First-principles data

r2SCAN+rVV10 run on orthorhombic Ag2MnSnTe4 in Pmn2_1 finished: maximum integrated spin magnetization within an atomic sphere = 4.33 μB, altermagnetic stabilisation energy, min E_other − min E_AM = -5.9 meV per magnetic atom
DFT-r2SCAN run on tetragonal B2CFe2Sc in I4/mmm finished: maximum integrated spin magnetization within an atomic sphere = 2.07 μB
r2SCAN+U run on hexagonal BaMnO3 in P6_3cm finished: maximum integrated spin magnetization within an atomic sphere = 2.54 μB, average spin splitting in the highest 1 eV of occupied states = 0.005 eV, average spin splitting in the lowest 1 eV of unoccupied states = 0.005 eV, altermagnetic stabilisation energy, min E_other − min E_AM = 0.1 meV per magnetic atom; vs measured: ordered moment 1.31 μB (for Mn, at 1.7 K, by neutron diffraction, on a powder)
r2SCAN+U run on monoclinic O6TiV2 in Cm finished: maximum integrated spin magnetization within an atomic sphere = 0.78 μB